| formula | symmetry | measured | theory | constant-volume heat capacity (Cv, 50 K) [J/(mol K)] | constant-volume heat capacity (Cv, 100 K) [J/(mol K)] | constant-volume heat capacity (Cv, 200 K) [J/(mol K)] | constant-volume heat capacity (Cv, 298 K) [J/(mol K)] | constant-volume heat capacity (Cv, 600 K) [J/(mol K)] | constant-volume heat capacity (Cv, 1000 K) [J/(mol K)] |
|---|---|---|---|---|---|---|---|---|---|
| Gd2OSeF2 | P63/m | - | DFT-r2SCAN | 31.2 | 74.4 | 117.0 | 132.6 | 145.2 | 148.2 |
| marcasite FeTe2 | Pnnm | heat capacity = 73.65 J/(mol K) (298.15 K, calorimetry) | DFT-r2SCAN | 18.0 | 45.3 | 64.8 | 69.9 | 73.5 | 74.4 |
| C12H14CuN4O5 | C2 | - | r2SCAN+rVV10 | 72 | 151 | 263 | 364 | 572 | 709 |
| Cs3MnBr5 | I4/mcm | - | r2SCAN+U+rVV10 | 152.1 | 194.4 | 215.1 | 220.5 | 223.2 | 224.1 |